Computed values

According to r²SCAN, Eu$_{2}$AuPb (P4/mmm) has a maximum local magnetic moment of 6.90 μ_B, a μ$_{0M}$ of 0.00 T, an unsigned degree of spin polarisation at E$_{F}$ of 0.00 % and a magnetic energy difference ΔE = E$_{other}$ − E$_{FM}$ (lowest-energy other order) of -11 meV per magnetic atom.
According to r²SCAN, U$_{4}$Os$_{7}$B$_{6}$ (Im$\bar{3}$m) has a maximum local magnetic moment of 0.75 μ_B, a μ$_{0M}$ of 0.13 T, an unsigned degree of spin polarisation at E$_{F}$ of 27 % and a magnetic energy difference ΔE = E$_{other}$ − E$_{FM}$ (lowest-energy other order) of 39 meV per magnetic atom.
When CuO (phase not stated) is measured, the ordered moment is 0.68 μB (for Cu, very low temperature). At the r2SCAN+U level, CuO (P3221) shows a maximum local magnetic moment of 0.64 μ_B, a μ$_{0M}$ of 0.00 T and a magnetic energy difference ΔE = E$_{other}$ − E$_{FM}$ (lowest-energy other order) of -46 meV per magnetic atom.
According to r²SCAN, Ti$_{3}$Nb$_{2}$Mn$_{6}$Zn (P$\bar{1}$) has a maximum local magnetic moment of 3.13 μ_B, a μ$_{0M}$ of 0.00 T and an unsigned degree of spin polarisation at E$_{F}$ of 0.00 %.
At the r2SCAN+U level, CaCuPt$_{2}$O$_{6}$ (Immm) shows a maximum local magnetic moment of 0.68 μ_B, a μ$_{0M}$ of 0.00 T and a magnetic energy difference ΔE = E$_{other}$ − E$_{FM}$ (lowest-energy other order) of -12 meV per magnetic atom.
At the r²SCAN level, HfCoSi (Pnma) shows a maximum local magnetic moment of 0.80 μ_B, a μ$_{0M}$ of 0.22 T, an unsigned degree of spin polarisation at E$_{F}$ of 16 % and a magnetic energy difference ΔE = E$_{other}$ − E$_{FM}$ (lowest-energy other order) of 17 meV per magnetic atom.
Experimentally, PdPtF6 (R-3) has a saturation moment per atom of 0.212 μB (LiSbF6 type, 4.2 K, magnetization vs 1/H). At the r²SCAN level, PdPtF6 (R-3) shows a maximum local magnetic moment of 1.39 μ_B, a μ$_{0M}$ of 0.22 T and a magnetic energy difference ΔE = E$_{other}$ − E$_{FM}$ (lowest-energy other order) of 5 meV per magnetic atom.
According to r2SCAN+U, II-Ni$_{4}$Nb$_{2}$O$_{9}$ has a maximum local magnetic moment of 1.67 μ_B, a μ$_{0M}$ of 0.00 T and a magnetic energy difference ΔE = E$_{other}$ − E$_{FM}$ (lowest-energy other order) of -15 meV per magnetic atom.
At the r2SCAN+rVV10 level, Ti3Cr2Ge3 (P63/mcm) shows a maximum local magnetic moment of 2.50 μ_B, a μ$_{0M}$ of 0.00 T, an unsigned degree of spin polarisation at E$_{F}$ of 0.00 % and a magnetic energy difference ΔE = E$_{other}$ − E$_{FM}$ (lowest-energy other order) of -212 meV per magnetic atom.
According to r²SCAN, TcSi$_{23}$O$_{47}$F (P1) (remark: the magnetic order is undecided) has a maximum local magnetic moment of 2.09 μ_B, a μ$_{0M}$ of 0.05 T and a magnetic energy difference ΔE = E$_{other}$ − E$_{FM}$ (lowest-energy other order) of 0.0 meV per magnetic atom.
According to r²SCAN, Ba$_{5}$Mo$_{3}$Tc$_{2}$O$_{15}$ (R$\bar{3}$m) has a maximum local magnetic moment of 1.33 μ_B, a μ$_{0M}$ of 0.00 T and an unsigned degree of spin polarisation at E$_{F}$ of 0.00 %.
At the r²SCAN level, Sr$_{2}$LaSi (C2/c) (remark: the magnetic order is undecided) shows a maximum local magnetic moment of 0.09 μ_B, a μ$_{0M}$ of 0.01 T and an unsigned degree of spin polarisation at E$_{F}$ of 4 %.
As measured, CrPt3 (Pm-3m) has an ordered moment of 2.22 μB (for Cr, 300 K, ordered alloy) and a saturation moment per atom of 0.63 μB (spontaneous magnetization). According to r²SCAN, L12 CrPt3 (Pm-3m) (remark: the magnetic order is undecided) has a maximum local magnetic moment of 3.14 μ_B, a μ$_{0M}$ of 0.00 T, an unsigned degree of spin polarisation at E$_{F}$ of 0.00 % and a magnetic energy difference ΔE = E$_{other}$ − E$_{FM}$ (lowest-energy other order) of -5 meV per magnetic atom.
According to r²SCAN, VFe$_{2}$AlB$_{4}$ (Pmmm) has a maximum local magnetic moment of 1.53 μ_B, a μ$_{0M}$ of 0.00 T, an unsigned degree of spin polarisation at E$_{F}$ of 0.00 % and a magnetic energy difference ΔE = E$_{other}$ − E$_{FM}$ (lowest-energy other order) of -27 meV per magnetic atom.
According to r2SCAN+rVV10, Ag$_{8}$FeSb$_{7}$S$_{8}$ (Cm) (remark: the magnetic order is undecided) has a maximum local magnetic moment of 2.84 μ_B, a μ$_{0M}$ of 0.06 T and a magnetic energy difference ΔE = E$_{other}$ − E$_{FM}$ (lowest-energy other order) of -1 meV per magnetic atom.
According to r²SCAN, Gd$_{4}$O$_{4}$(BO$_{3}$)Cl (P2$_{1}$/c) has a maximum local magnetic moment of 6.86 μ_B, a μ$_{0M}$ of 0.00 T and a magnetic energy difference ΔE = E$_{other}$ − E$_{FM}$ (lowest-energy other order) of -4 meV per magnetic atom.
At the r²SCAN level, CoSn (P4/nmm) shows a maximum local magnetic moment of 1.77 μ_B, a μ$_{0M}$ of 0.50 T, an unsigned degree of spin polarisation at E$_{F}$ of 24 % and a magnetic energy difference ΔE = E$_{other}$ − E$_{FM}$ (lowest-energy other order) of 35 meV per magnetic atom.
According to r2SCAN+rVV10, NpB$_{6}$O$_{12}$ (P1) (remark: the magnetic order is undecided) has a maximum local magnetic moment of 0.78 μ_B, a μ$_{0M}$ of 0.00 T and a magnetic energy difference ΔE = E$_{other}$ − E$_{FM}$ (lowest-energy other order) of 0.0 meV per magnetic atom.
According to r²SCAN, PrCoIn$_{2}$ (Cmmm) (remark: 4f moments left out) has a maximum local magnetic moment of 1.60 μ_B, a μ$_{0M}$ of 0.00 T, an unsigned degree of spin polarisation at E$_{F}$ of 0.00 % and a magnetic energy difference ΔE = E$_{other}$ − E$_{FM}$ (lowest-energy other order) of -35 meV per magnetic atom.
According to r2SCAN+U, murdochite-type Ni$_{6}$MnO$_{8}$ (remark: the magnetic order is undecided) has a maximum local magnetic moment of 2.67 μ_B, a μ$_{0M}$ of 0.24 T and a magnetic energy difference ΔE = E$_{other}$ − E$_{FM}$ (lowest-energy other order) of -93 meV per magnetic atom.